According to r2SCAN meta-GGA, langasite-type La3Ga5ZrO14 (T = 600 K) has a single-grain lattice thermal conductivity κl (a axis, 100 nm grain) of 1.1 W m⁻¹ K⁻¹, a lattice thermal conductivity κL of an individual 100 nm crystallite along the b axis of 1.1 W m⁻¹ K⁻¹ and a c-axis lattice thermal conductivity of a single 100 nm grain of 1.3 W m⁻¹ K⁻¹. At the HSE06 hybrid DFT level, Ca2CrVO7 (Cm) shows a calculated minimum direct energy gap of 2.37 eV. At the GW (G₀W₀@HSE06) level, trigonal In5AlP4As2 (No. 156) (+2.4% (0001) biaxial strain, out-of-plane dimension fixed) shows a calculated minimum direct band gap of 1.184 eV. According to LC-ωPBE, zincblende BP (r2SCAN-optimized structure) has a calculated band gap of 6.53 eV. In experiments on it, the band gap is 2.0 eV (298 K). According to r2SCAN meta-GGA, cubic Sn2ClF3 (No. 198) has a conduction-band Fröhlich electron–phonon coupling constant of 6.27 and a mean energy of the longitudinal polar phonons of 30 meV. At the r2SCAN meta-GGA level, tetragonal samarium osmium silicide SmOs2Si2 (No. 139) shows a number of electrons in occupied 5d states per Sm atom of 2.1, a mean energy of the filled samarium 5d states measured from the Fermi level of -2.86 eV, a number of electrons in occupied 5d states per Os atom of 7.2, a mean energy of the filled osmium 5d states measured from the Fermi level of -2.65 eV, a number of electrons in occupied 3p states per Si atom of 2.8 and a mean energy of the filled silicon 3p states measured from the Fermi level of -3.89 eV. According to r2SCAN+rVV10 shifted to the HSE06 gap, monoclinic Rb2Sn2SeS2 (No. 12) has a real part of the refractive index at 589 nm with the electric field 21° off the a axis of 2.42, a 589 nm refractive index for polarization 52° off the c-axis of 3.20 and a refractive index nb at 589 nm of 3.45. According to r2SCAN meta-GGA, ScCoPtAl (F-43m) has a K0 of 151 GPa. According to r2SCAN meta-GGA, orthorhombic CeBN (No. 63) has a density ρ of 7.20 g/cm³, an energy relative to competing phases of -7 meV atom⁻¹, a crystal binding energy relative to isolated atoms of 6.33 eV atom⁻¹ and an electronic DOS g(EF) of 0.64 per eV per atom. At the DFT (PBEsol) level, monoclinic HfTiSi4C6 (No. 8) (remark: without LO-TO splitting) shows a maximum zone-center phonon frequency (no LO-TO splitting) of 798 cm-1. According to r2SCAN+rVV10, amorphous Ti30Nb27Zr24Si19 oxide (remark: a learned potential made the glass) has a density ρ of 4.19 g/cm³. At the r2SCAN+U level, Co2SiO4 (Fd-3m) shows a V/N of 9.7 Å³ per atom. In experiments on Co2SiO4 (Pnma), the volume is 10.54 Å³/atom (diffraction). According to HSE06 + spin-orbit coupling, Ba4Bi2O (P21/m) has an undoped electrical conductivity over relaxation time at room temperature of 6.3e-06 ×10¹⁸ per Ω m s, an undoped electrical conductivity over relaxation time at 600 K of 0.0068 ×10¹⁸ per Ω m s and an undoped electrical conductivity over relaxation time at 900 K of 0.087 ×10¹⁸ per Ω m s. According to r2SCAN meta-GGA, tetragonal Sc-Cu-Ga compound Sc2CuGa2 (No. 127) has a bare intraband plasma frequency ħω_p of 3.56 eV, a smallest principal value of unscreened ħω_p of 3.42 eV, a lowest plasmon excitation energy of 14.29 eV, a −Re(ε)/Im(ε) at a wavelength of 633 nm of 0.11, an αs (opaque sample) of 43 % and a visible transmittance T_vis at a film thickness of 10 nm of 27 %. According to r2SCAN meta-GGA, a (110)-oriented surface of tetragonal Ti-Ni-Bi compound Ti4NiBi2 (No. 140) has a surface energy γ of 0.81 J m-2. At the r2SCAN meta-GGA level, hexagonal cerium silver germanide CeAgGe (No. 186) shows a distance to the convex hull of 0.0 meV atom⁻¹, a crystal binding energy relative to isolated atoms of 4.22 eV atom⁻¹ and a density ρ of 7.67 g/cm³. According to r2SCAN meta-GGA, tetragonal Li2EuSiSe4 (No. 121) has a magnetic moment per atom of 0.00 μB/atom. According to HSE06 + spin-orbit coupling, n-type carriers in tetragonal titanium nickel ruthenium antimonide Ti2NiRuSb2 (No. 122) has a (S²σ/τ)_max at room temperature of 7.4 ×10¹⁰ W/(m K² s), a (S²σ/τ)_max at T = 600 K of 20 ×10¹⁰ W/(m K² s) and a (S²σ/τ)_max at T = 900 K of 34 ×10¹⁰ W/(m K² s). According to r2SCAN meta-GGA, tetragonal Sc-Pd-Au compound ScPd4Au4 (No. 139) has a maximum ρλ over the transport axes of 15.9 ×10⁻¹⁶ Ω m². At the r2SCAN+rVV10 shifted to the HSE06 gap level, trigonal Ac2GeBr2 (No. 164) shows a real part of the refractive index at 589 nm with the electric field perpendicular to c of 2.33 and a refractive index nc at 589 nm of 3.11. According to r2SCAN meta-GGA, tetragonal La-Rh-Au-Ga compound La2Rh3AuGa4 (No. 115) has a Re(ε) at 633 nm of -1.2 and an optical dielectric constant (imaginary part, 633 nm) of 17. At the r2SCAN+rVV10 level, orthorhombic NH4(H2O2)F (No. 62) shows an average QTAIM atomic volume of N of 15.3 Å³, an average QTAIM atomic volume of H of 2.1 Å³, an average QTAIM atomic volume of O of 16.0 Å³ and an average QTAIM atomic volume of F of 15.8 Å³. According to r2SCAN+rVV10, amorphous Si56Ca32Y12 oxide (remark: a learned potential made the glass) has a density ρ of 3.04 g/cm³. According to r2SCAN meta-GGA, Sr4GaRuO8 (Cmmm) has an E_f of -2.54 eV atom⁻¹.